{"formula": "Ho6WO12", "sg": "R-3", "xc": "r2SCAN", "elastic constant (C15) [GPa]": 7.7}
{"formula": "TlCoTc2O8", "sg": "C2/m", "xc": "r2SCAN+U", "formation energy [eV per atom]": -1.5}
{"formula": "eldfellite-type NaV(SO4)2", "xc": "r2SCAN+U", "elastic constant (C11) [GPa]": 94.4, "elastic constant (C12) [GPa]": 37.6, "elastic constant (C13) [GPa]": 13.2, "elastic constant (C22) [GPa]": 186, "elastic constant (C23) [GPa]": 28.5, "elastic constant (C33) [GPa]": 46.8}
{"formula": "ZnGa2AlGeN5", "sg": "P1", "xc": "r2SCANh", "computed least direct gap [eV]": 2.86, "density [g/cm³]": 5.61, "energy above competing phases [meV/atom]": 38}
{"formula": "ZnP2(110) slab", "sg": "Pna21", "case": "Zn termination above ZnP2, from the bulk band edges", "xc": "HSE06", "surface electron affinity [eV]": 3.2}
{"formula": "CaAgGa", "sg": "Pnma", "xc": "r2SCAN", "volume [Å³ per atom]": 22}
{"formula": "Ba2Cu2US5", "sg": "C2/m", "case": "300 K", "xc": "r2SCAN", "lattice thermal conductivity [W/(m K)]": 2.2, "isotopically pure lattice thermal conductivity [W/(m K)]": 2.2, "lattice thermal conductivity in 100 nm grains [W/(m K)]": 1.6, "lattice thermal diffusivity [mm²/s]": 1.3, "isochoric heat capacity [MJ/(m³ K)]": 1.66, "heat capacity weighted anharmonic linewidth percent of frequency": 3.0}
{"formula": "PtCu2Au3", "sg": "C2/m", "xc": "r2SCAN", "interband ε2 (3 eV)": 9.5, "interband ε2 (5 eV)": 5.5}
{"formula": "Pd5Ag2Bi2", "sg": "C2/m", "xc": "r2SCAN", "electrons per atom (filled shells, Pd 4d)": 9.4, "band centre from the Fermi level (filled shells, Pd 4d) [eV]": -2.49, "electrons per atom (filled shells, Ag 4d)": 9.9, "band centre from the Fermi level (filled shells, Ag 4d) [eV]": -4.54, "electrons per atom (filled shells, Bi 6s)": 1.8, "band centre from the Fermi level (filled shells, Bi 6s) [eV]": -11.00}
{"formula": "La2Ag3Al", "sg": "Cm", "xc": "r2SCAN", "elastic constant (C44) [GPa]": 21.5, "elastic constant (C55) [GPa]": 17.6, "elastic constant (C66) [GPa]": 18.9, "elastic constant (C15) [GPa]": 3.5, "elastic constant (C25) [GPa]": 8.9, "elastic constant (C35) [GPa]": 2.6}
{"formula": "AcH3F6", "sg": "R3m", "xc": "r2SCAN", "energy above hull [meV/atom]": 68, "cohesive energy [eV/atom]": 4.37, "density [g/cm³]": 4.11, "formation energy with spin-orbit coupling [eV/atom]": -2.787}
{"formula": "V2SiSe5", "sg": "P-1", "xc": "r2SCAN+rVV10", "energy above competing phases [meV/atom]": 57, "cohesive energy [eV/atom]": 4.29, "states at Fermi level [per eV per atom]": 0.07}
{"formula": "mawsonite (Cu6Fe2SnS8)", "case": "300 K", "xc": "r2SCAN", "frequency below which heat is carried (50%) [cm-1]": 33, "frequency below which heat is carried (90%) [cm-1]": 61}
{"formula": "PtAu3", "sg": "Pm-3m", "case": "with the lattice vectors of PtPd3", "xc": "HSE06", "lowest optical phonon at the zone centre (negative if imaginary) [cm⁻¹]": 129.3}
{"formula": "C5H8N2O3", "sg": "P21", "xc": "r2SCAN + SOC", "valence spin splitting [meV]": 0.00, "conduction spin splitting [meV]": 0.00}
{"formula": "AlB2-type CrB2", "sg": "P6/mmm", "xc": "PBE+D3", "elastic constant C33 [GPa]": 469, "elastic constant C44 [GPa]": 171, "elastic constant C66 [GPa]": 248, "experimental value": "C33 343.3 GPa (single crystal, 300 K, rectangular parallelepiped resonance), C44 143.1 GPa (single crystal, 300 K, rectangular parallelepiped resonance), C66 233.2 GPa (single crystal, 300 K, rectangular parallelepiped resonance)"}